Simulation summary

C₃H₂O₄ in P4₁2₁2, no. 92; r²SCAN+rVV10; field gradient Vzz (H) 2.62 ×10²¹ V/m²; field gradient's asymmetry (H) 0.06; quadrupole coupling size (H) 0.181 MHz; highest NQR line (H) 0.138 MHz
InCa₃ in P6₃/m, no. 176; DFT-r2SCAN; bulk modulus 23 GPa
BaLiSbSe₃ in Pbam, no. 55; r²SCAN+rVV10; band centre from the valence band top (filled shells, Se 4p) -1.63 eV
chalcopyrite ZnGeP₂ in I4̄2d, no. 122, tin dopant on a phosphorus site (Sn_{P}); the study of a defect (r²SCAN, along one configuration coordinate); width of the defect's emission band at half its height, at 300 K 0.24 eV; defect's Huang-Rhys factor 6.3
anti-bixbyite Be₃N₂; an optimally tuned hybrid; calculated band gap 5.37 eV [experiment: Be3N2 (Ia-3): band gap = 3.8 eV (film, ellipsometry)]
La2GaP in Cmcm; r²SCAN+rVV10; mean interband ε2 from 800 to 2500 nm 12
Ga₄InAgTe₄Se₄ in P4̄2m, no. 111; DFT-PBEsol; elastic Debye temperature 188.6 K
P6/mmm ThNi2(0001) on P2/c ScTaO4(010); r²SCAN+rVV10 with HSE06 band edges (remark: this method failed a lab check: a barrier's change between two metals on one substrate); electron barrier 1.49 eV; hole barrier 4.30 eV
ThCs₂Br₆ in P3̄m1, no. 164; r²SCAN+rVV10; field gradient Vzz (Cs) -1.08 ×10²¹ V/m²; field gradient's asymmetry (Cs) 0.00; quadrupole coupling size (Cs) 0.089 MHz; highest NQR line (Cs) 0.019 MHz; field gradient Vzz (Th) 5.12 ×10²¹ V/m²; field gradient's asymmetry (Th) 0.00
BiAl2Se4 in P4/nnc, holes; r²SCAN with spin–orbit coupling; Seebeck coefficient at 600 K (doping 1e+18 per cm³) 772 μV/K; Seebeck coefficient at 600 K (doping 1e+19 per cm³) 573 μV/K; Seebeck coefficient at 600 K (doping 1e+20 per cm³) 375 μV/K; Seebeck coefficient at 600 K (doping 1e+21 per cm³) 177 μV/K
Al₂CO in P4̄m2, no. 115; DFT-r2SCAN; energy above hull 100 meV/atom; cohesive energy 5.82 eV/atom; density 3.07 g/cm³ [experiment: Al2CO (wurtzite type, P63mc): density = 3.09 g/cm³ (X-ray density, x-ray diffraction)]
PaCeN₂Se in I4mm, no. 107; DFT-r2SCAN; formation energy -2.02 eV/atom